Calculated properties

IrP3O9 (Cc) by DFT-r2SCAN → bulk modulus K 66 GPa
TiIrSi (Pnma) by DFT-r2SCAN → theoretical VBM–CBM gap 0.00 eV
Na3Mn2TiSe6 (C2/m) by DFT-r2SCAN → average Bader volume of Na 9.4 Å3, average Bader volume of Mn 11.9 Å3, average Bader volume of Ti 9.9 Å3, average Bader volume of Se 33.0 Å3
CaFeF6 (P-1) by r2SCAN+U → mean atomic spin moment of iron including its induced spin density 4 μB
BaHgO2 (R-3m) by r2SCAN, harmonic → softest optical mode frequency at the Γ point (r2SCAN, negative for an unstable mode) 77 cm⁻¹, highest Γ-point phonon frequency without LO-TO splitting (r2SCAN) 643 cm⁻¹, ω_min at cell-doubling q-points (r2SCAN, negative if imaginary) 19 cm⁻¹, wavenumber of the largest imaginary mode at the r²SCAN level (written as negative, 0 if absent) 0 cm⁻¹, highest r2SCAN phonon frequency 708 cm⁻¹, average phonon frequency (r2SCAN) 222 cm⁻¹
Y2NiAl4Si2 (I4/mmm) by DFT-r2SCAN → formation energy from the elements -0.65 eV/atom
BaMg3Zn2 (P6/mmm) by DFT-r2SCAN → ρλ along the worst axis 33.3 ×10⁻¹⁶ Ω m²
CsAu2F3 (Immm) by vdW-DF3-opt2 → average volume per atom 20.3 Å^3/atom
TiTaMnRu (P4mm) by DFT-r2SCAN → imaginary dielectric function ε2 (interband only) at 0.5 eV 44, imaginary dielectric function ε2 (interband only) at 0.75 eV 13, imaginary dielectric function ε2 (interband only) at 1 eV 13, imaginary dielectric function ε2 (interband only) at 1.25 eV 19, imaginary dielectric function ε2 (interband only) at 1.5 eV 25, imaginary dielectric function ε2 (interband only) at 2 eV 33
Mg2HgZnS4 (I-42m), (102) surface, ending in Mg2HgZnS4 over Mg2HgZnS4, from the bulk band edges by DFT-r2SCAN → surface ionisation energy 6.46 eV
Cs2MnCl5 (I4mm) by DFT-HSE06 → largest magnitude of the magnetisation integrated over one Mn-centred atomic sphere 3.69 μB
ScGe2TaO8 (I-4m2) by DFT-r2SCAN → formation energy from the elements -2.57 eV/atom
VTiCN (R3m) by vdW-DF3-opt1 → DOS near EF (about ±0.4 eV) 0.514 states/eV per atom
cubic BaNbO3 (110) grown on orthorhombic LaFeO3 (100) by r2SCAN+rVV10 → shortest nearest-neighbour distance across the interface 1.97 angstrom
RhCo4 (I4/mmm) by DFT-r2SCAN → formation energy from the elements 0.00 eV/atom
Ir7In (Fm-3m), on the lattice of Pt7In by DFT-PBEsol → theoretical VBM–CBM gap 0.00 eV
B4P3As (I-42m), -3% axial strain along [001] at fixed cross-section by DFT-HSE06 → theoretical minimum direct band gap 1.618 eV
Ir (001) in contact with KBr (001) by r2SCAN+rVV10 with HSE06 band edges → n-type SBH 2.76 eV
β-ditin pyrophosphate, free carriers (electrons) by HSE06 + SOC → maximum S²σ/τ at 300 K 4.1 ×10¹⁰ W/(m K² s), maximum S²σ/τ at 600 K 9.3 ×10¹⁰ W/(m K² s), maximum S²σ/τ at 900 K 12 ×10¹⁰ W/(m K² s)
Sr2Sb2O2S3 (C2/m), (001)-plane biaxial strain: -2.4% by DFT (LDA) → theoretical minimum direct band gap 1.195 eV [experimental value: unstrained Sr2Sb2O2S3 (P21/c): band gap = 2.44 eV (powder, diffuse reflectance)]
KRbTl2O2 (Cm), (010)-plane biaxial strain: -0.8% by DFT-PBEsol (remark: without LO-TO splitting) → top zone-centre optical mode 359 cm⁻¹
La4Co2Ni5 (P2/m) by DFT-r2SCAN → formation energy from the elements -0.11 eV/atom
CsAtCl6 (R-3m) by r2SCAN+rVV10 → zz component of the Cl electric-field-gradient tensor in its principal axis system 22.2 ×10²¹ V/m², asymmetry parameter η of the Cl EFG tensor 0.12, absolute value of the nuclear quadrupole coupling constant of chlorine 43.9 MHz, highest nuclear quadrupole resonance frequency of chlorine 22.0 MHz
In2CuAg (Pm) by DFT-r2SCAN → theoretical VBM–CBM gap 0.00 eV
V5SiC2 (Cmcm) by DFT-r2SCAN → shear elastic modulus 143 GPa, Young modulus 355 GPa
La2RuIn8 (P4/mmm) by DFT-r2SCAN → optical absorption per unit volume of a small spherical particle in water between 400 and 700 nm 17 μm²/μm³, optical absorption per unit volume of a small spherical particle in water between 700 and 1350 nm 3.9 μm²/μm³
RbNaZn3O4 (Cm) by DFT-r2SCAN → avg. NN distance at the Rb site (2 neighbors) 2.842 angstrom
MnV(PO4)2F2 (P-1), absolute temperature 300 K by r2SCAN+U → third- to second-order force ratio F3/F2 in percent at classical thermal displacements 14, percent 4-phonon contribution to τ⁻¹ of heat-carrying phonons 9, 100 × κC/(κP + κC) 7
magnesium molybdate (Cmcm) by DFT-r2SCAN → rms displacement of O along the a axis at 298 K 0.092 angstrom, rms displacement of O along the b axis at 298 K 0.093 angstrom, root-mean-square displacement of oxygen along the c axis at 298 K 0.096 angstrom
ZnSiAsSb (Cc) by DFT-PBEsol → lowest q = 0 optical phonon frequency ν_opt (minus sign if imaginary) 60.65 cm⁻¹
Cs2Cu2TiSnO6 (P2/c) by r2SCAN+rVV10 → mass density 4.73 g/cm³, energy above the convex hull of competing phases 110 meV/atom, atomization energy per atom 4.79 eV/atom
NpO(SO4) (C2/c) by DFT-r2SCAN → saturation magnetization 0.31 T